First-principles data

Within QSGW with the vertex, dibismuth tetroxide (BiO2) in No. 15 is found to have a QP energy gap at the vertex-corrected QSGW level of 2.76 eV and a smallest direct gap in vertex-corrected quasiparticle self-consistent GW of 2.97 eV. In experiments on it, the optical gap is 2.0 eV (monoclinic, powder, UV-Vis diffuse reflectance) and the band gap is 2.0 eV (powder).